Task: estimate the DFT-r2SCAN result for a (20-21)-oriented surface of TlZr2N MAX phase.
Answer: γ_surf 1.48 J/m2

Q: What does DFT-HSE06 give for hexagonal lanthanum(III) bromide (#176)?
A: The calculated E_gap is 4.64 eV.
In experiments on it, the band gap is 5.9 eV.

Q: What does the relaxation of a second structure type (r2SCAN) give for wurtzite magnesium selenide (#186)?
A: The DFT energy gap change upon transition to the B1 (rock-salt) phase is -0.88 eV and the relative volume change on going to the rocksalt phase is -22.1 %.

Task: estimate the DFT-PBEsol result for monoclinic CmS2 (#11).
Answer: lattice constant a 3.860 angstrom, unit cell dimension b 3.844 angstrom, c 7.907 angstrom, density 8.808 g/cc, average nearest-neighbor distance 2.786 angstrom and conventional-cell β 90.17 degrees

Q: What does r2SCAN+D3(BJ)-ATM give for a neutral Cs interstitial in Cs2PdSeTe (Imm2) (35-atom cell, from the pure elements)?
A: The formation energy E_f is 1.20 eV.

Q: What does DFT-r2SCAN give for tetragonal SnZn2SiP4 (#82)?
A: The centre of the most intense infrared absorption band is 459 cm⁻¹, the IR intensity of the most intense mode is 923 km/mol, the sum of IR intensities is 2559 km/mol and the highest polar longitudinal optical phonon frequency is 475 cm⁻¹.

Q: What does DFT-r2SCAN give for rhombohedral Al2Ir3Ti3 (#160)?
A: The n(Ti 3d) per atom summed over filled states is 2.9, the occupied Ti 3d band centre relative to the VBM is -2.52 eV, the n(Ir 5d) per atom summed over filled states is 8.0, the occupied Ir 5d band centre relative to the VBM is -3.80 eV, the n(Al 3p) per atom summed over filled states is 2.4 and the occupied Al 3p band centre relative to the VBM is -4.15 eV.

Q: What does DFT-r2SCAN give for orthorhombic Zn6AuRh5 (#71)?
A: The n(Rh 4d) per atom summed over filled states is 8.8, the occupied Rh 4d band center relative to the Fermi level is -1.96 eV, the n(Au 5d) per atom summed over filled states is 9.7, the occupied Au 5d band center relative to the Fermi level is -5.09 eV, the n(Zn 3d) per atom summed over filled states is 10 and the occupied Zn 3d band center relative to the Fermi level is -6.89 eV.